Calculated properties

We ran r²SCAN+rVV10 on monoclinic ordered Ba0.5Sr0.5S2 (space group P2/c) and found that its D_calc is 3.60 g/cc, its energy above the lowest-energy combination of other phases is 49 meV per atom and its crystal binding energy relative to isolated atoms is 4.41 eV atom⁻¹.
When D022 vanadium trialuminide is calculated with r²SCAN, the average volume per atom is 14.4 A^3/atom.
When orthorhombic F4Li2Mg (space group Cmmm) is calculated with r²SCAN, the average volume per atom is 10.1 A^3/atom.
We ran HSE06@PBE on famatinite-type InGa3P4 (space group I-42m) and found that its computed minimum direct band gap is 2.200 eV.
When cubic Cu4ScZn (space group F-43m) (wavelength: 633, thickness: 10) is calculated with PBE, the chroma in the L*a*b* color space is 7, the solar absorptivity of a planar surface is 35 %, the visible light transmittance of a film 10 nm thick is 26 %, the energy width of the hyperbolic regime is 0.00 eV, the variation of reflectance R with polarisation at 633 nm is 0 points and the average C_abs/V of a small sphere in water (λ = 400–700 nm) is 17.4 μm² per μm³.
We ran r²SCAN on LiCa2Ga (space group Pmma) and found that its enthalpy of formation is -0.23 eV atom⁻¹.
We ran anisotropic Eliashberg theory in PBEsol on tetragonal HgIn2PdRa (space group I4mm) and found that its anisotropic Eliashberg Tc is 1.4 K.
When wurtzite magnesium oxide (uniaxially strained by +1.6% along [0001]) is calculated with PBEsol, the minimum optical phonon frequency ω_min at the Γ point (imaginary modes negative) is 182.6 cm⁻¹.
When Ti2AlN (space group P63/mmc) is calculated with PBE, the average volume per atom is 13.3 A^3/atom.
When Y2B3C5 (space group Amm2) is calculated with PBEsol, the average volume per atom is 9.8 A^3/atom.
We ran PBE on orthorhombic Co5P3Pr (space group Cmcm) and found that its D_calc is 7.44 g/cc and its total DOS at the Fermi energy is 0.76 per eV per atom.
We ran r²SCAN+rVV10 on tetragonal CsInPo2 (space group I4/mcm) and found that its D_calc is 6.73 g/cc, its energy above the lowest-energy combination of other phases is -65 meV per atom and its crystal binding energy relative to isolated atoms is 2.83 eV atom⁻¹.
When tetragonal AcGa2Ru2 (space group I4/mmm) is calculated with PBEsol, the D_calc is 9.92 g/cc and the total DOS at the Fermi energy is 0.69 per eV per atom.
When hexagonal Ba3Fe2NiO9 (space group P63/mmc) is calculated with r²SCAN, the magnetization M is 0.00 μB/atom.
We ran PET-OMat-S (machine-learned potential) on orthorhombic ordered Sn0.5Ge0.5O2 (space group Cmmm) and found that its κl,avg (300 K) is 24.23 W/m-K and its mean κ_lat of the monoisotopic crystal at T = 300 K is 25.04 W/m-K.
When monoclinic C2CdN2O2 (space group C2/m) is calculated with r²SCAN+rVV10, the D_calc is 3.37 g/cc, the energy above the lowest-energy combination of other phases is 151 meV per atom and the crystal binding energy relative to isolated atoms is 5.16 eV atom⁻¹.
We ran rVV10 on rock-salt TiC (space group Fm-3m) (+0.8% biaxial strain in the (110) plane) and found that its average volume per atom is 10.5 A^3/atom. Experiment gives unstrained TiC (Fm-3m) a volume of 10.13 Å³/atom (diffraction).
We ran HSE06 on beta-beryllium oxide and found that its magnetization M is 0.00 μB/atom.
We ran r²SCAN+rVV10 on CuSiO2F2 (space group Imma) and found that its D_calc is 3.70 g/cc, its energy above the lowest-energy combination of other phases is 29 meV per atom and its crystal binding energy relative to isolated atoms is 5.16 eV atom⁻¹.
We ran r²SCAN on tetragonal B4CeOs4 (space group P42/n) and found that its magnetization M is 0.00 μB/atom.
When Na3AsS3 (space group R3c) is calculated with r²SCAN, of the electrons alone, at long wavelengths, the n is 2.054 and the birefringence δ is 0.130.
When hexagonal N3Ta2V (space group P-62m) is calculated with PBEsol, the minimum optical phonon frequency ω_min at the Γ point (imaginary modes negative) is 192.3 cm⁻¹, the basal-plane resistivity due to electron-phonon scattering at 300 K is 19.95 micro-ohm cm, the phonon-induced electrical resistivity in the c direction at 300 K is 23.27 micro-ohm cm and the mean free path of electrons at 300 K is 14.94 nm.
We ran r²SCAN+rVV10 on hexagonal barium titanate (treated as non-magnetic) and found that its D_calc is 5.92 g/cc and its crystal binding energy relative to isolated atoms is 6.62 eV atom⁻¹. When BaTiO3 (hexagonal, P63/mmc) is measured, the density is 5.806 g/cm³.
When LiTlF4 (space group I41/a) is calculated with optB86b-vdW, the magnetization M is 0.00 μB/atom.
When orthorhombic KO5V2 (space group Cmme) is calculated with r²SCAN+U, the enthalpy of formation is -2.42 eV atom⁻¹.
When tetragonal Li3P2 (space group I4/mmm) is calculated with r²SCAN, the D_calc is 1.75 g/cc, the energy above the lowest-energy combination of other phases is 102 meV per atom, the crystal binding energy relative to isolated atoms is 2.89 eV atom⁻¹ and the total DOS at the Fermi energy is 0.22 per eV per atom.
We ran PET-OMAD-S (machine-learned potential) on tetragonal AgLaSb2 (space group P4/nmm) and found that its polycrystalline shear modulus in the Voigt-Reuss-Hill approximation is 28.71 GPa, its aggregate Young's modulus Y (VRH) is 75.28 GPa, its C11 is 108.9 GPa, its C12 is 58.09 GPa, its C13 is 44.72 GPa and its C33 is 90.90 GPa.
We ran time-dependent LDA on cubic AlCl6Rb3 (space group Fm-3m) and found that its main EELS peak energy (TDDFT) is 23.4 eV.
We ran LDA on the (100) surface plane of tetragonal AsBaFZn (space group P4/nmm) (6.3 Å thick) and found that its surface EA is 3.11 eV.
We ran PBEsol+D3 on cubic AsHgLi (space group F-43m) and found that its average volume per atom is 20.1 A^3/atom.
When rhombohedral CaCN2 (calcium cyanamide) (space group R-3m) (+4.5% strain along [0001], no Poisson relaxation) is calculated with PBEsol, the mean nearest-neighbour distance is 1.554 Å, the minimum distance from Ca to its nearest neighbors is 2.495 Å and the maximum distance from Ca to its first-shell neighbors is 2.495 Å.
We ran the learned potential PET-MAD, at its own relaxed structure and not DFT's on orthorhombic La2O5Sr2 (space group Cmcm) and found that its equilibrium volume predicted by a machine-learned interatomic potential is 17.17 A^3/atom, its formation energy ΔEf with structures relaxed and evaluated by a machine-learned interatomic potential is -3.340 eV atom⁻¹ and its energy relative to competing phases from a machine-learning potential at its own optimized geometries is 41 meV per atom.